With HSE06, we obtain for TmAgTe2 (space group P2/m) (remark: 4f levels left out) a theoretical band-gap energy of 1.36 eV. With r2SCAN, we obtain for tetragonal CsZn4SnAs2 (space group #123) (wavelength: 633, thickness: 10) a minimum plasma frequency over polarization directions of 0.45 eV, a width of the transparency window above the lowest plasmon of 0.00 eV, a spectral reflectance at 633 nm of 32 %, a plasmonic quality factor −ε1/ε2 at 633 nm of 0.00, a CIE L* of 69 and an a* value of -4. Calculations on rhombohedral As4Te5I2 (space group #166) with r2SCAN+D4, averaged at 300 K yield an avg. mh* of 0.60 mₑ. Calculations on tetragonal Cd2SnSSe2 (space group #107) with PBEsol yield a VRH shear modulus G of 25.94 GPa, a Hill-averaged Young's modulus of 68.71 GPa, a C11 of 89.04 GPa, a C12 of 64.40 GPa, a C13 of 36.97 GPa and a C33 of 132.7 GPa. With r2SCAN, we obtain for Ba2(O2)F2 (space group C2/m) a theoretical Kane energy at the minimum direct band gap of 0.00 eV. Calculations on rhombohedral YScAl2N4 (space group #166) with PET-OMAD-S (machine-learned potential) yield a VRH shear modulus G of 125.2 GPa, a Hill-averaged Young's modulus of 311.7 GPa, a C11 of 390.9 GPa, a C12 of 134.0 GPa, a C13 of 81.41 GPa and a C33 of 459.0 GPa. With r2SCAN, we obtain for half-Heusler LiCdSb a D_calc of 5.36 g/cm^3, an energy relative to the most stable decomposition products of -52 meV per atom and a cohesion energy of 2.21 eV per atom. Calculations on CrB-type ZrAl (space group Cmcm) with LDA yield a volume of 18.8 Å^3/atom. With PBEsol, we obtain for beta-PbO2 an a-axis length of 5.000 angstrom, a unit cell dimension c of 3.413 angstrom, a D_calc of 9.312 g/cm^3, an average nearest-neighbor distance of 2.175 angstrom and an average bond length from Pb to its 6 closest atoms of 2.180 angstrom. Experiment gives PbO2 (P42/mnm) a = 4.96, c = 3.39 Å (C4 (rutile) type) and a density of 9.4 g/cm³ (plattnerite (tetragonal)). With r2SCAN, we obtain for tetragonal YMn2Ru4Si2 (space group #139) a D_calc of 8.13 g/cm^3, a cohesion energy of 5.53 eV per atom and a density of states at the Fermi level of 0.543 per eV per atom. With PBEsol, we obtain for tetragonal LaNiZnSi2 (space group #119) a room-temperature resistivity of 18.2 micro-ohm cm. Calculations on orthorhombic Ba2CeO4 (space group #55) (temperature: 300) with Boltzmann equation in PET-OMat, on a structure that the potential relaxed and DFT didn't yield an off-diagonal share of the lattice thermal conductivity at room temperature in an MLIP-based BTE calculation of 9 %, a four-phonon scattering fraction for heat-carrying phonons at room temperature (BTE, MLIP) of 6 % and a phonon mean free path at which the normalized cumulative κL reaches 0.5 (BTE with an MLFF, T = 300 K) of 21.2 nm. Calculations on hexagonal La5CoGe3 (space group #193) with r2SCAN yield a D_calc of 6.38 g/cm^3, an energy relative to the most stable decomposition products of 143 meV per atom, a cohesion energy of 4.63 eV per atom and a density of states at the Fermi level of 0.28 per eV per atom. With r2SCAN, we obtain for orthorhombic LaPt2Al (space group #62) a ΔEf of -1.19 eV per atom. With r2SCAN+U, we obtain for monoclinic MnCrF6 (space group #15) a spin polarisation of the current along its most favourable direction of 0.0 %, a maximal altermagnetic spin-splitting energy of 0.00 eV, an average altermagnetic spin splitting of 0.000 eV and an altermagnetic (AM) stabilisation energy ΔE = min(E_non-AM) − min(EAM) of -1.2 meV per magnetic atom. With PBE, we obtain for tetragonal Sr2CoO3Cl (space group #129) a D_calc of 4.68 g/cm^3, an energy relative to the most stable decomposition products of 26 meV per atom, a cohesion energy of 4.83 eV per atom and a density of states at the Fermi level of 0.31 per eV per atom. With DD-r2SCANH, we obtain for NaMgP (space group P4/nmm) a DD-r²SCANH Eg(min. direct) − Eg(fundamental) of 0.00 eV. Calculations on orthorhombic PdO2 (space group #58) with r2SCAN+rVV10 yield a magnetization M of 0.00 μB per atom. With HSE06, we obtain for Li2BaGe (space group Pmmn) a theoretical band-gap energy of 0.00 eV. With r2SCAN, averaged at 300 K, we obtain for monoclinic NiCr2S4 (space group #12) an avg. mh* of 1.30 mₑ. With r2SCAN, we obtain for hexagonal Zr3W2Ga3B (space group #193) a ΔEf of -0.52 eV per atom. Calculations on ferroelectric NaNO2 (+0.5% biaxial strain in the (010) plane) with r2SCAN yield an energy relative to the unstrained structure of -0.043 meV per atom and an average in-plane stress (σxx + σyy)/2 (tensile > 0) of 0.265 GPa. Calculations on D022-TiGa3 (+0.5% biaxial strain in the (001) plane) with PBEsol yield a volume of 15.3 Å^3/atom. Experimentally, unstrained TiGa3 (I4/mmm) has a volume of 15.67 Å³/atom (diffraction). With HSE06@PBE, we obtain for tetragonal Zn4Se2TeS (space group #121) a theoretical band-gap energy of 2.28 eV.